DFT results

RbLiCl2 in P4/nmm, +2.4% strain applied along the [001] axis by DFT-PBEsol (remark: without LO-TO splitting) => highest zone-center phonon frequency 382 cm-1
GaAlSb2 in P-4m2 by r2SCAN+rVV10 (remark: without LO-TO splitting) => highest zone-center phonon frequency 333 cm-1
FeS in P4/nmm, +1% strain applied along the [100] axis by rVV10 (remark: without LO-TO splitting) => highest zone-center phonon frequency 391 cm-1
B1 LiBr by HSEsol (remark: without LO-TO splitting) => highest zone-center phonon frequency 172 cm-1; vs experimental value: LiBr (Fm-3m): highest zone-centre phonon 171 cm⁻¹ (film, 295 K, far-infrared transmission minimum)
Ta4ZrNbW2Co4 in Amm2, -0.75% (001) biaxial strain by DFT-PBEsol (remark: without LO-TO splitting) => highest zone-center phonon frequency 344 cm-1
HgZnS2 in Pna21, +2% biaxial strain in the (001) plane, other dimensions held by Stillinger-Weber (force field) (remark: without LO-TO splitting) => highest zone-center phonon frequency 425 cm-1
YAl3C3 in P63/mmc by DFT-r2SCAN (remark: has imaginary modes; without LO-TO splitting) => highest zone-center phonon frequency 852 cm-1
V11Mo in Immm by SevenNet-l3i5 (machine-learned potential) (remark: without LO-TO splitting) => highest zone-center phonon frequency 242 cm-1
RuIr2Si2 in P-3m1 by DFT-PBEsol (remark: without LO-TO splitting) => highest zone-center phonon frequency 385 cm-1
CrPt2Ni2 in C2/m by DFT-r2SCAN (remark: not the ground state; without LO-TO splitting) => highest zone-center phonon frequency 254 cm-1
Cs2LiCr(CN)6 in Fm-3m by DFT-r2SCAN (remark: has imaginary modes; without LO-TO splitting) => highest zone-center phonon frequency 2194 cm-1
L12 Fe3Ga by DFT-HSE06 (remark: without LO-TO splitting) => highest zone-center phonon frequency 288 cm-1